Calculations on a MgHgTe2(101) slab [I-42d] with DFT-r2SCAN yield a surface energy of 0.34 J m⁻². Calculations on barium zinc oxysulfide (BaZnOS) [Cmcm] with DFT-r2SCAN yield a ΔE_hull of 0.0 meV/atom, an E_coh of 4.38 eV per atom and a density of 5.33 g cm⁻³. With DFT-r2SCAN, we obtain for SrCoGe2 [R-3m] an Im ε_inter at ħω = 3 eV of 6.8 and an Im ε_inter at ħω = 5 eV of 10. Calculations on Pd5Sn [C2/m] (-3% biaxial strain in the (010) plane) with r²SCAN+SOC yield a mean density of states in a window of roughly ±0.2 eV centred on E_F of 0.531 states/eV per atom. With DFT-r2SCAN, we obtain for Nb2CuZn [P4/mmm] a lightness in the CIE L*a*b* color space of 76, a colour parameter a* of 2, a b* coordinate in CIELAB colour space of -5 and a chroma in the CIE L*a*b* colour space of 6. In experiments on P0.5As0.5 (alloy, Cmce), the band gap is 0.26 eV (absorption edge from polarised infrared reflection). With DFT-HSE06, we obtain for AsP [C2/m] a calculated bandgap energy of 0.00 eV. Calculations on TeAsI [P63mc] with MACE-MPA-0+D3(BJ) (machine-learned potential) (remark: without LO-TO splitting) yield a maximum zone-center phonon frequency (no LO-TO splitting) of 248 cm⁻¹. With r²SCAN+rVV10 with HSE06 band edges, we obtain for O_As in InGa2As3 [Cc] (site 4a at 0.36 0.41 0.11) a free-to-bound emission linewidth at 300 K (hole capture in charge state -1) of 0.27 eV. With DFT-r2SCAN, we obtain for V_Sr⁰ in Sr2MgPoO6 [C2/m] (30-atom cell) a mean outward relaxation of the nearest neighbours around the defect of 0.226 Å and a maximum host-atom displacement Δr_max of 0.255 Å. With DFT-r2SCAN, we obtain for HfFeCu2 [P1] (remark: the magnetic order is undecided) a largest local moment of 2.52 Bohr magnetons, a saturation magnetization of 0.39 T, a spin polarization ratio at the Fermi energy (absolute value) of 2 % and an energy change from FM to the most stable non-FM ordering of 0.0 meV per magnetic atom. Calculations on BSeF [P3m1] with rev-vdW-DF2 yield a volume of 15.9 Å^3/atom. With DFT-PBEsol, we obtain for Pd6Si [P4/mmm] (at 4 GPa) a volume of 14.5 Å^3/atom. Calculations on SrAuCu4 [P-6m2] with PET-OMat-S (machine-learned potential) yield a bulk modulus of 83 GPa. With DFT-r2SCAN, we obtain for Nb4InGaB2 [P-6m2] a DOS(E_F) of 0.28 per eV per atom. Calculations on Au2NbAl [P4/mmm] with DFT-r2SCAN (remark: metallic, and in good metals electrons carry most of the heat) yield a K/G of 3.09, a longitudinal speed of sound of 4.36 km s⁻¹, a sound velocity v_T (shear mode) of 2.07 km s⁻¹, an average speed of sound of 2.33 km s⁻¹, a Debye temperature θ_D of 272 K and a minimum lattice thermal conductivity of 0.73 W m-1 K-1. Calculations on Sr2Pd2Zn3 [C2/m] with DFT-r2SCAN yield an elastic constant C46 of 2.1 GPa. With DFT-HSE06, we obtain for AgI (110) (F-43m) on a CuInTe2 (110) (I-42d) substrate (remark: not checked against measurements) a VBO (AgI relative to CuInTe2) of -0.88 eV and a CBO (AgI relative to CuInTe2) of 0.56 eV. With r²SCAN+rVV10, we obtain for C17H12F3NO2 [P-1] a volume of 9.6 Å^3/atom. With DFT-r2SCAN, we obtain for Ce3ONS2 [C2/m] a ΔE_f of -2.58 eV per atom. Calculations on the 193Ir Mössbauer spectrum of LaRuIrP2 [P4/nmm] with DFT-r2SCAN yield an Ir isomer shift δ (vs. Ir metal) of 0.58 mm/s. With DFT-r2SCAN, we obtain for Ba3Si6O12N2 [P-3] (at 300 K) a phonon thermal conductivity of 3.1 W m-1 K-1, a monoisotopic lattice thermal conductivity of 3.1 W m-1 K-1, a κ_lat (grain size 100 nm) of 2.4 W m-1 K-1, a lattice heat diffusivity of 1.6 mm²/s, a ρc_v of 1.97 MJ/(m³ K) and a heat-capacity-weighted relative anharmonic linewidth (% of phonon frequency) of 1.7. With r²SCAN+rVV10, we obtain for Pb2Cu(OH)2Br3 [I41/acd] an electric field gradient V_zz at O of 9.91 ×10²¹ V/m², an O-site field-gradient asymmetry parameter of 0.08, an O quadrupolar coupling constant C_Q (absolute value) of 6.13 MHz, a highest nuclear quadrupole resonance frequency of oxygen of 1.84 MHz, an electric field gradient V_zz at H of 4.06 ×10²¹ V/m² and a H-site field-gradient asymmetry parameter of 0.00. Calculations on Sc4NiRh2Au [R-3m] with DFT-r2SCAN yield a spectral reflectance R(λ) at 450 nm of 30 %, a spectral reflectance R(λ) at 550 nm of 36 %, a spectral reflectance R(λ) at 633 nm of 50 % and a spectral reflectance R(λ) at 650 nm of 52 %. Experiment gives SrO (Fm-3m) a bulk modulus of 89.26 GPa (rock salt, single crystal, 298 K, isothermal, ultrasonic pulse). Calculations on rock-salt SrO [Fm-3m] with DFT-r2SCAN yield a bulk modulus of 94 GPa. Calculations on Cs3SrMg2H9 [P-3m1] with DFT-r2SCAN yield a m*_DOS (electrons) of 0.39 mₑ, a N_C (300 K) of 6e+18 cm^-3, an E_CB2 − E_CB1 of 1.38 eV, an effective mass of a hole (m*_h) of 1.8 mₑ, a hole density-of-states effective mass of 7.2 mₑ and an effective DOS N_v (T = 300 K) of 4.8e+20 cm^-3. Calculations on AuSbSe [Pc] with r²SCAN+rVV10 yield a ΔE_hull of 47 meV/atom, an E_coh of 3.23 eV per atom, a density of 8.47 g cm⁻³ and a SOC-corrected formation energy of -0.124 eV per atom. With r²SCAN shifted to the HSE06 gap, we obtain for Ag3PdF6 [Fmmm] a direct absorption edge (α = 10 μm⁻¹) of 1.96 eV and an ideal PCE at 0.5 μm absorber thickness (direct transitions only) of 22.7 %. With DFT-r2SCAN, we obtain for Ti3TaO [Pm-3m] a ΔE_f of -1.16 eV per atom. With DFT-r2SCAN, we obtain for GdMn4Al8 [I4/mmm] a saturation magnetization of 0.22 T and a degree of spin polarisation at the Fermi energy of -45 %. Calculations on cadmium germanium arsenide (CdGeAs2) [P-4m2] (on the lattice of ZnGeAs2) with WC yield a mean density of states in a window of roughly ±0.2 eV centred on E_F of 0.116 states/eV per atom. With r²SCAN+rVV10, we obtain for amorphous Si22.9Y14.6O51.8N10.6 (remark: a learned potential made the glass) a density of 3.734 g cm⁻³, a tensile modulus of 105 GPa, a mean cation coordination number of 4.99, a mean bond length of 2.004 Å and an energy of formation from the elements of -2.97 eV per atom. Calculations on TiTaMnCo [P4mm] with DFT-r2SCAN yield an average Ti Bader charge of 1.28 e, an average Ta Bader charge of 0.76 e, an average Mn Bader charge of -0.93 e and an average Co Bader charge of -1.11 e.